crystal; space group; functional; remark; result; experiment
CuC2N2H10Cl4; P21/c; r2SCAN+rVV10; -; "largest atomic moment 0.58 μB; magnetisation 0.00 T; lead of parallel spins over the best other order -5 meV per magnetic atom"; -
MgCo; P4/mmm; r2SCAN; -; "largest atomic moment 2.22 μB; magnetisation 0.67 T; size of the spin polarisation at Fermi level 27 %; lead of parallel spins over the best other order 7 meV per magnetic atom"; -
brannerite-type copper metavanadate; C2/m; r2SCAN; -; "largest atomic moment 0.66 μB; magnetisation 0.00 T; lead of parallel spins over the best other order -4 meV per magnetic atom"; CuV2O6 (triclinic, P-1): ordered moment 0.72 μB (for Cu, 0 K, powder neutron diffraction with NMR extrapolation)
SmCr2Si2; I4/mmm; r2SCAN; 4f moments left out; "largest atomic moment 2.98 μB; magnetisation 0.00 T; size of the spin polarisation at Fermi level 0.00 %; lead of parallel spins over the best other order -321.7 meV per magnetic atom"; -
SrLaO2(O2); Cm; r2SCAN; the magnetic order is undecided; "largest atomic moment 0.31 μB; magnetisation 0.12 T; lead of parallel spins over the best other order 0.0 meV per magnetic atom"; -
AgMoPO4F2; P-1; r2SCAN+rVV10; the magnetic order is undecided; "largest atomic moment 0.60 μB; magnetisation 0.06 T; size of the spin polarisation at Fermi level 49 %; lead of parallel spins over the best other order -1 meV per magnetic atom"; -
Bi3Ge3O11; Pn-3; r2SCAN; the magnetic order is undecided; "largest atomic moment 0.06 μB; magnetisation 0.03 T; size of the spin polarisation at Fermi level 44 %; lead of parallel spins over the best other order 1 meV per magnetic atom"; -
MgGa8V7O24; P-3m1; r2SCAN+U; the magnetic order is undecided; "largest atomic moment 1.59 μB; magnetisation 0.37 T; lead of parallel spins over the best other order 0.0 meV per magnetic atom"; -
Cr6C; P4/mmm; r2SCAN; -; "largest atomic moment 2.45 μB; magnetisation 0.21 T; size of the spin polarisation at Fermi level 10 %"; -
Ta5Fe6GeSb4; I-4; r2SCAN; -; "largest atomic moment 2.29 μB; magnetisation 0.02 T; size of the spin polarisation at Fermi level 26 %; lead of parallel spins over the best other order -12 meV per magnetic atom"; -
Ca2Cu(PO4)2; P-1; r2SCAN+U; -; "largest atomic moment 0.72 μB; magnetisation 0.00 T; lead of parallel spins over the best other order -10 meV per magnetic atom"; -
FeGaN2; I-42d; r2SCAN+rVV10; -; "largest atomic moment 3.36 μB; magnetisation 0.00 T; lead of parallel spins over the best other order -565 meV per magnetic atom"; -
CoNi5Si4; P21/m; r2SCAN; the magnetic order is undecided; "largest atomic moment 0.58 μB; magnetisation 0.00 T; size of the spin polarisation at Fermi level 0.00 %; lead of parallel spins over the best other order -4 meV per magnetic atom"; -
Cr4B; Cmcm; r2SCAN; -; "largest atomic moment 2.17 μB; magnetisation 0.00 T; size of the spin polarisation at Fermi level 0.00 %"; -
PmUSn3; Pmmn; r2SCAN; 4f moments left out; "largest atomic moment 2.56 μB; magnetisation 0.00 T; size of the spin polarisation at Fermi level 0.00 %"; -
MgCo2O3; Immm; r2SCAN+U; -; "largest atomic moment 2.59 μB; magnetisation 0.00 T; lead of parallel spins over the best other order -52 meV per magnetic atom"; -
Mn5O8; C2/m; r2SCAN; -; "largest atomic moment 3.97 μB; magnetisation 0.00 T; lead of parallel spins over the best other order -42 meV per magnetic atom"; ordered moment 2.4 μB (for Mn, 9 K, neutron powder diffraction)
VNiGe; Pnma; r2SCAN; -; "largest atomic moment 1.72 μB; magnetisation 0.00 T; size of the spin polarisation at Fermi level 0.00 %; lead of parallel spins over the best other order -109 meV per magnetic atom"; -
Ti8O13; R-3; r2SCAN+U+rVV10; -; "largest atomic moment 0.62 μB; magnetisation 0.00 T; lead of parallel spins over the best other order -8 meV per magnetic atom"; -
Fe3MoO6; R-3; r2SCAN+U; -; "largest atomic moment 3.90 μB; magnetisation 0.00 T; lead of parallel spins over the best other order -286.8 meV per magnetic atom"; -
GeTcO4; Cmmm; r2SCANh; -; "largest atomic moment 1.67 μB; magnetisation 0.00 T"; -
Mn2O3; C2/c; r2SCAN+U; -; "largest atomic moment 3.35 μB; magnetisation 0.00 T; lead of parallel spins over the best other order -30.1 meV per magnetic atom"; Mn2O3 (Pbca): ordered moment 4.2 μB (for Mn, 2 K, neutron powder diffraction)
Re2Fe7; P-3m1; r2SCAN; -; "largest atomic moment 2.79 μB; magnetisation 1.87 T; size of the spin polarisation at Fermi level 30 %; lead of parallel spins over the best other order 18 meV per magnetic atom"; -
NiTi2NbN5; C2/m; HSE06; -; "largest atomic moment 1.59 μB; magnetisation 0.00 T; lead of parallel spins over the best other order -18 meV per magnetic atom"; -
TcMn3Po4; Pban; r2SCAN+rVV10; -; "largest atomic moment 4.18 μB; magnetisation 0.00 T"; -
MnCo4Al3; Pmmm; r2SCAN; the magnetic order is undecided; "largest atomic moment 3.23 μB; magnetisation 0.59 T; size of the spin polarisation at Fermi level 41 %; lead of parallel spins over the best other order 2 meV per magnetic atom"; -
FeCo6Ga5; Cmmm; r2SCAN; -; "largest atomic moment 3.06 μB; magnetisation 0.00 T; size of the spin polarisation at Fermi level 0.00 %; lead of parallel spins over the best other order -15 meV per magnetic atom"; -
Mn3CoP3; Pnma; r2SCAN+rVV10; the magnetic order is undecided; "largest atomic moment 3.13 μB; magnetisation 0.00 T; size of the spin polarisation at Fermi level 0.00 %; lead of parallel spins over the best other order -57.2 meV per magnetic atom"; -
TiRuTeO7; C2; r2SCAN+rVV10; -; "largest atomic moment 0.99 μB; magnetisation 0.00 T"; -
Ca3Ru; R-3m; r2SCAN; the magnetic order is undecided; "largest atomic moment 0.09 μB; magnetisation 0.03 T; size of the spin polarisation at Fermi level 9 %"; -
FePdPtScO6; Cccm; r2SCAN+U; -; "largest atomic moment 3.97 μB; magnetisation 0.00 T; lead of parallel spins over the best other order -10.1 meV per magnetic atom"; -
ThNpO4; P4/mmm; r2SCAN+U; the magnetic order is undecided; "largest atomic moment 2.70 μB; magnetisation 0.42 T; lead of parallel spins over the best other order 0.0 meV per magnetic atom"; -